F6 Li1 W1 (#2)
functional: hybrid DFT (HSE06)
calculated minimum direct band gap: 2.14 eV

Cs3 Na1 S8 W2 (#164)
functional: HSE06+D3
calculated minimum direct band gap: 2.93 eV
calculated band gap with SOC: 2.89 eV
ρ: 4.11 g/cm^3
energy relative to competing phases: 43 meV/atom

Ir1 La1 O6 Sc1 (#163)
functional: hybrid DFT (HSE06)
calculated minimum direct band gap: 2.03 eV

Ca1 Ga1 O4 Tl1 (#63)
functional: hybrid DFT (HSE06)
calculated minimum direct band gap: 2.21 eV
calculated band gap with SOC: 2.24 eV
calculated min. direct gap (incl. SOC): 2.24 eV

Co1 Ga1 Nd3 Se7 (#173)
functional: hybrid DFT (HSE06)
remark: 4f levels left out
calculated minimum direct band gap: 2.32 eV

Br1 Cl1 Li1 Na1 (#186)
functional: hybrid DFT (HSE06)
calculated minimum direct band gap: 6.25 eV
calculated band gap with SOC: 6.12 eV
calculated min. direct gap (incl. SOC): 6.12 eV

Mn3 O8 Ta2 (#88)
functional: r²SCAN0
calculated minimum direct band gap: 5.09 eV

LiZn(CO3)(OH) (Pmn21)
functional: hybrid DFT (HSE06)
calculated minimum direct band gap: 5.93 eV
calculated band gap with SOC: 5.93 eV

Ge1 S2 (#227)
functional: hybrid DFT (HSE06)
calculated minimum direct band gap: 1.41 eV

K1 O6 Te2 Y1 (#62), on the r2SCAN structure
functional: evGW0
calculated minimum direct band gap: 5.55 eV

Ac4 Bi2 Mg1 O4 (#139)
functional: hybrid DFT (HSE06)
calculated minimum direct band gap: 0.75 eV

Ba2 Nd1 O6 U1 (#12)
functional: hybrid DFT (HSE06)
remark: 4f levels left out
calculated minimum direct band gap: 3.90 eV

As2 Ba4 Te1 (#141)
functional: r²SCAN+rVV10
calculated minimum direct band gap: 0.94 eV
calculated band gap with SOC: 0.94 eV

C₂₀H₄₄Li₂N₄ (#2)
functional: hybrid DFT (HSE06)
calculated minimum direct band gap: 4.42 eV
calculated band gap with SOC: 4.34 eV

In1 Se3 (#1)
functional: r²SCAN+rVV10
calculated minimum direct band gap: 0.93 eV

C6H4O2NI (P21)
functional: hybrid DFT (HSE06)
calculated minimum direct band gap: 3.14 eV
calculated band gap with SOC: 2.99 eV
calculated min. direct gap (incl. SOC): 3.00 eV

CaMnSiO4(OH) (P212121)
functional: hybrid DFT (HSE06)
calculated minimum direct band gap: 3.14 eV

Na2 Ni2 Pa1 S4 (#12)
functional: hybrid DFT (HSE06)
calculated minimum direct band gap: 0.90 eV
calculated band gap with SOC: 0.86 eV

Ba5 O1 P2 Se1 (#36)
functional: hybrid DFT (HSE06)
calculated minimum direct band gap: 1.25 eV
calculated band gap with SOC: 1.23 eV

H2 Np1 O6 P2 (#12)
functional: hybrid DFT (HSE06)
calculated minimum direct band gap: 3.94 eV

Ag6 Br8 Mg1 (#225)
functional: r²SCAN+rVV10
calculated minimum direct band gap: 1.41 eV

C12H13N3O4 (Cc)
functional: hybrid DFT (HSE06)
calculated minimum direct band gap: 4.03 eV
calculated band gap with SOC: 4.00 eV

Na2 O7 P2 Yb1 (#2)
functional: DFT (r2SCAN)
calculated minimum direct band gap: 0.09 eV
calculated band gap with SOC: 0.00 eV

RaTcH9 (P63/mmc)
functional: hybrid DFT (HSE06)
calculated minimum direct band gap: 4.80 eV
calculated band gap with SOC: 4.72 eV
calculated min. direct gap (incl. SOC): 4.72 eV

Li4 Ni1 O6 Ta1 (#5)
functional: hybrid DFT (HSE06)
calculated minimum direct band gap: 2.44 eV
calculated band gap with SOC: 2.19 eV

Y(TeO3)Br (Pnma)
functional: DFT (r2SCAN)
calculated minimum direct band gap: 4.17 eV
calculated band gap with SOC: 4.08 eV

argyrodite Cu₈SiSe₆ (#31)
functional: hybrid DFT (HSE06)
calculated minimum direct band gap: 1.29 eV
calculated band gap with SOC: 1.28 eV
expt.: Cu8SiSe6 (phase matching PDF 00-039-1200, Pmn21): band gap 1.33 eV (film, photoluminescence)

Cs2TlPCl6 (Fm-3m)
functional: r²SCAN+rVV10
calculated minimum direct band gap: 1.08 eV
calculated band gap with SOC: 0.67 eV

Ba1 F7 Mg2 (#65)
functional: hybrid DFT (HSE06)
calculated minimum direct band gap: 1.85 eV

O15 P5 Sb1 (#11)
functional: hybrid DFT (HSE06)
calculated minimum direct band gap: 2.76 eV
calculated band gap with SOC: 2.72 eV
calculated min. direct gap (incl. SOC): 2.77 eV

K3Gd(BH4)6 (P21/c)
functional: hybrid DFT (HSE06)
calculated minimum direct band gap: 6.27 eV

HgScPuO6 (P-31c)
functional: hybrid DFT (HSE06)
calculated minimum direct band gap: 2.74 eV